Computed values

Crystal & Space group & System & Method & Remark & Result & experiment \\
\hline
MnIn2F6 & P-1 & - & r2SCAN+U & - & rms vibrational amplitude of Mn in the a direction at 298 K 0.112 Å; u$_{rms}$(Mn) along b at 298 K 0.099 Å; Mn c-axis RMS displacement at 298 K 0.102 Å; rms vibrational amplitude of In in the a direction at 298 K 0.118 Å; u$_{rms}$(In) along b at 298 K 0.090 Å; In c-axis RMS displacement at 298 K 0.084 Å & - \\
GaZrF$_{5}$ & C2/c & - & DFT-r2SCAN & - & VB1–VB2 splitting 0.57 eV & - \\
calomel (mercury(I) chloride) & - & - & r2SCAN+D3 & - & average volume per atom 27.2 Å^3/atom & volume = 27.35 Å³/atom (diffraction) \\
Ag$_{2}$AlBSe$_{4}$ & I-4 & missing silver atom (v$_{Ag}$), Wyckoff 2c, x = 0, y = 0.5, z = 0.25, in the chemical potential limit that most favors the defect & r2SCAN with HSE06 band edges & - & formation energy E$_{f}$ of the defect with charge 0 for a Fermi level at the top of the valence band 0.87 eV; formation energy E$_{f}$ of the defect with charge -1 for a Fermi level at the top of the valence band 0.99 eV & - \\
NaSrRuTcO$_{6}$ & R3 & - & DFT-HSE06 & - & theoretical energy band gap 0.93 eV & - \\
YZr$_{5}$ & Amm2 & - & DFT-r2SCAN & - & electric field gradient V$_{zz}$ at Y -5.78 ×10²¹ V/m²; yttrium electric field gradient (EFG) asymmetry parameter 0.63 & - \\
Al$_{5}$PAs$_{2}$Sb$_{2}$ & Imm2 & - & DFT-r2SCAN & - & lowest zone-center optical phonon frequency (negative if imaginary) 60.13 cm⁻¹ & - \\
BaZnGa$_{6}$ & P4/mmm & - & DFT-r2SCAN & - & phonon energy at 50% accumulation of the 77 K electrical resistivity 8.7 meV & - \\
Ca$_{5}$Al$_{2}$P$_{6}$ & Pbam & - & DFT-r2SCAN & - & mean phonon frequency ⟨ω⟩ for Ca atoms 179 cm⁻¹; mean phonon frequency ⟨ω⟩ for Al atoms 286 cm⁻¹; mean phonon frequency ⟨ω⟩ for P atoms 247 cm⁻¹ & - \\
Lu2Co(SO4)2(TeO3)2 & P-1 & - & r2SCAN+U & - & magnitude of the Co spin magnetic moment with spin-orbit coupling 2.61 Bohr magnetons; total spin moment (SOC included) 3.00 μB per formula unit & - \\
Fe$_{3}$AlC & R-3m & - & DFT-r2SCAN & - & net magnetic moment μ 0.00 μB per atom & - \\
BiAuSe & P3m1 & - & r2SCAN+rVV10 & - & absorption cross section per unit volume of a small sphere in water from 400 to 700 nm 8.0 μm²/μm³; absorption cross section per unit volume of a small sphere in water from 700 to 1350 nm 1.6 μm²/μm³ & - \\
InSnSb & P6$_{3}$mc & 121Sb nuclear gamma resonance (NGR) spectrum & r2SCAN+rVV10 & - & Sb IS vs. InSb -0.97 mm/s; antimony nuclear quadrupole coupling e²Qq -0.50 mm/s; electric field gradient V$_{zz}$ at Sb 1.13 ×10²¹ V/m²; antimony electric field gradient (EFG) asymmetry parameter 0.00 & - \\
Ge$_{2}$ON$_{2}$ & Cmc2$_{1}$ & - & DFT-r2SCAN & - & K 84.8 GPa & - \\
Cr$_{2}$RuRh$_{9}$ & P4/mmm & - & DFT-r2SCAN & - & closest Cr–Rh contact distance 2.65 Å; shortest Rh–Rh distance 2.67 Å; closest Ru–Rh contact distance 2.67 Å & - \\
SrCaMgAs$_{2}$ & Cmc2$_{1}$ & - & r2SCAN+rVV10 & - & energy above the hull (EAH) 0.0 meV per atom; energy of cohesion 3.72 eV per atom; calculated density 3.81 g/cc & - \\
Ti$_{6}$Co$_{2}$Ir & Immm & - & DFT-r2SCAN & - & R(450 nm) 56 %; R(550 nm) 58 %; R(633 nm) 58 %; R(650 nm) 59 % & - \\
Ti$_{2}$AuAg$_{3}$ & P4mm & - & PET-OMat-S (machine-learned potential) & - & formation energy from the elements -0.10 eV per atom & - \\
Zr$_{2}$Pt$_{2}$In & P4/mbm & - & DFT-r2SCAN & metallic, and in good metals electrons carry most of the heat & Pugh's ductility index (B/G) 2.60; longitudinal elastic wave velocity (v$_{l}$) 4.55 km/s; v$_{t}$ 2.29 km/s; mean sound speed 2.57 km/s; Debye temperature 284 K; minimum lattice thermal conductivity 0.70 W/m-K & - \\
CaY$_{2}$ZrO$_{6}$ & R3 & missing oxygen atom (v$_{O}$), Wyckoff position 9b at (0.06, 0.67, 0.27), most favourable chemical potential limit for the defect & r2SCAN with HSE06 band edges & further charges may be stable & formation energy E$_{f}$ of the defect with charge +2 for a Fermi level at the top of the valence band -6.41 eV; formation energy E$_{f}$ of the defect with charge +1 for a Fermi level at the top of the valence band -3.14 eV; formation energy E$_{f}$ of the defect with charge 0 for a Fermi level at the top of the valence band 1.29 eV; formation energy E$_{f}$ of the defect with charge -1 for a Fermi level at the top of the valence band 6.91 eV; formation energy E$_{f}$ of the defect with charge -2 for a Fermi level at the top of the valence band 12.83 eV & - \\
NbZr2 & P6/mmm & on the lattice of HfZr2 & SOGGA & without LO-TO splitting & highest Γ-point phonon frequency 158 cm⁻¹ & - \\
ScPb & Cmcm & - & PET-MAD-S 1.6 (machine-learned potential) & - & lowest zone-center optical phonon frequency (negative if imaginary) 38.68 cm⁻¹ & - \\
CaLaIr & Pnma & - & DFT-r2SCAN & - & interband ε$_{2}$ at 0.5 eV 49; interband ε$_{2}$ at 0.75 eV 38; interband ε$_{2}$ at 1 eV 28; interband ε$_{2}$ at 1.25 eV 23; interband ε$_{2}$ at 1.5 eV 16; interband ε$_{2}$ at 2 eV 11 & - \\
Nb$_{4}$VMo$_{3}$ & Pmmm & - & DFT-r2SCAN & - & average QTAIM atomic volume of Nb 15.8 Å³; average QTAIM atomic volume of V 13.3 Å³; average QTAIM atomic volume of Mo 18.6 Å³ & - \\